According to r²SCAN+rVV10, C6H12N2O5S (P-1) has a C11 of 30.1 GPa, a C12 of 21.5 GPa, a C13 of 17.0 GPa, a C22 of 36.3 GPa, a C23 of 16.4 GPa and a C33 of 44.6 GPa. According to r²SCAN, Cu3POSe3 (Cm) has a cv at 298 K of 0.378 J/(g K). According to HSE06, interstitial tantalum (Ta_{i}) in Ta2O3(TeO3)2 (P21/c) has a (0/-) CTL above the VBM of 3.39 eV and a (0/-) CTL below the CBM of 1.28 eV. According to r²SCAN, BaCuP (P213) has a volume of 23 A^3/atom. At the PBEsol level, CdZnSSe (P-6m2) (remark: without LO-TO splitting) shows an ω_max(Γ) of 250 cm⁻¹. According to r²SCAN, the neutral barium vacancy (V_{Ba}) in Ba2Mg3AgGe4 (P-4m2) (under barium-rich conditions) has an E_form of 3.1 eV. According to r²SCAN, AuNb(PO4)2 (C2/m) has a convex hull distance ΔE_hull of 30 meV/atom, a cohesive energy of 5.48 eV atom⁻¹, a mass density of 4.12 g/cc and an energy of formation including the spin-orbit interaction of -2.197 eV atom⁻¹. At the r²SCAN+rVV10 level, ZrTc2Zn (Fm-3m) shows an E_form of 0.1 eV atom⁻¹. At the r²SCAN level, SrRuGa6 (P4/mmm) shows a Sr 4d contribution to N(EF) in states per eV per Sr atom of 0.27, a Ru 4d contribution to N(EF) in states per eV per Ru atom of 0.98, a Ga 4s contribution to N(EF) in states per eV per Ga atom of 0.034 and a Ga 4p contribution to N(EF) in states per eV per Ga atom of 0.27. At the HSE06 level, O vacancy in MgO (Fm-3m) shows a total magnetisation (charge state +2) of 0 μ_B, a total magnetisation (charge state +1) of 1 μ_B and a total magnetisation (charge state 0) of 0 μ_B. At the DD-RSH-CAM level, the oxygen vacancy (V_{O}) in SrZnSn(PO4)2 (P-1) (atomic position 2i: 0.17, 0.49, 0.39) (remark: further charges may be stable) shows a (2+/0) CTL above the VBM of 3.04 eV and a (2+/0) CTL below the CBM of 2.88 eV. At the r²SCAN+rVV10 level, In3AsSe3 (Pmn21) (at 300 K) shows a median mean free path of heat carriers of 22 nm, a median speed of heat-carrying phonons of 1.4 km s⁻¹ and a median lifetime of heat-carrying phonons of 17 ps. According to r²SCAN+U, CrSnRuO6 (P42nm) (at T = 600 K) has a cutoff frequency for 50% of the phonon heat transport of 81 cm⁻¹ and a cutoff frequency for 90% of the phonon heat transport of 209 cm⁻¹. According to PBE0@PBE, GeSi7 (P-4m2) has a calculated band-gap energy of 1.7 eV. At the r²SCAN level, K4CdNp3O12 (Im-3m) shows a convex hull distance ΔE_hull of 0.0 meV/atom, a cohesive energy of 5.27 eV atom⁻¹, a mass density of 6.34 g/cc and an energy of formation including the spin-orbit interaction of -2.727 eV atom⁻¹. At the HSE06 + spin-orbit coupling level, CB electrons in BaB2Se6 (Cmce) shows a Seebeck coefficient (1e+18 cm⁻³ doping, 900 K) of -738 μV/K, a Seebeck coefficient (1e+19 cm⁻³ doping, 900 K) of -540 μV/K, a Seebeck coefficient (1e+20 cm⁻³ doping, 900 K) of -342 μV/K and a Seebeck coefficient (1e+21 cm⁻³ doping, 900 K) of -151 μV/K. At the r²SCAN+rVV10 level, PdOsS3 (P-1) shows an E_form of -0.4 eV atom⁻¹. According to PET-MAD-S 1.6 (machine-learned potential), V2AlC MAX phase (P63/mmc) (+4.5% uniaxial strain along [1-100]) has a wavenumber of the lowest-lying optical phonon at the Brillouin zone centre (negative if imaginary) of 104.4 cm⁻¹. According to r²SCAN, Pd2Sn4Sb (R-3m) has a ρλ along the worst axis of 12.1 ×10⁻¹⁶ Ω m². According to r²SCAN, RbRh2As2 (I4/mmm) has a magnetic moment of 0.0 Bohr magnetons per atom. At the r²SCAN level, RbAg2HfF8 (C2/m) shows an average Bader charge of Rb of 0.93 e, an average Bader charge of Ag of 1.05 e, an average Bader charge of Hf of 2.91 e and an average Bader charge of F of -0.74 e. According to r²SCAN, Hf4Ga2N (P4/mmm) has a mass density of 12.00 g/cc, a ΔE vs. competing phases of 201 meV/atom, a cohesive energy of 5.91 eV atom⁻¹ and an electronic density of states at the Fermi level N(EF) of 0.51 per eV per atom. At the PBEsol level, ZrTa5C6 (Cmmm) shows an E_form of -0.7 eV atom⁻¹. At the DD-RSH-CAM level, an aluminum substitutional on titanium (Al_{Ti}) in Bi6Ti3TeO18 (P1) (site at 0.19 0.05 0.42, multiplicity 1, Wyckoff letter a) (remark: further charges may be stable) shows a (+/-) CTL above the VBM of 1.26 eV and a (+/-) CTL below the CBM of 3.15 eV. At the r²SCAN level, VFeAl (I4mm) shows a magnetic moment of 0.2 Bohr magnetons per atom. At the HISS level, Ag2HgI4 (I-42m) shows a calculated band-gap energy of 2.8 eV. In experiments on Ag2HgI4 (I-4), the band gap is 2.45 eV (nanostructure, diffuse reflectance). According to r²SCAN+rVV10 shifted to the HSE06 gap, AsO2 (P21/m) has a n(0) of 1.93, an electronic part of the relative permittivity (εel) of 3.71, an index of refraction at 589 nm of 1.97, a long-wavelength Δn of 0.251, a birefringence Δn at 589 nm of 0.287 and an Abbe number of 29. At the r²SCAN+rVV10 level, orthorhombic I (Cmce) shows a C11 of 19.1 GPa, a C12 of 5.2 GPa, a C13 of 0.0 GPa, a C22 of 23.8 GPa, a C23 of 22.9 GPa and a C33 of 45.2 GPa. According to r²SCAN, fluorite-type SrF2 has a mean αL (1000 K) of 19.4 ×10⁻⁶ K⁻¹. At the r²SCAN+rVV10 shifted to the HSE06 gap level, CsBeCrSe3 (Cmcm) shows a n (E ∥ a, λ = 589 nm) of 2.97, a refractive index for 589 nm light polarised parallel to the b-axis of 2.61 and a refractive index nc at 589 nm of 3.06. According to r²SCAN, Sr2LaAl2O7 (I4/mmm) has a bulk modulus K of 155 GPa. At the r²SCAN+rVV10 level, amorphous Ga–Se (24 at.% Ga and 76 at.% Se) (remark: a learned potential made the glass) shows a ρ of 4.47 g/cc.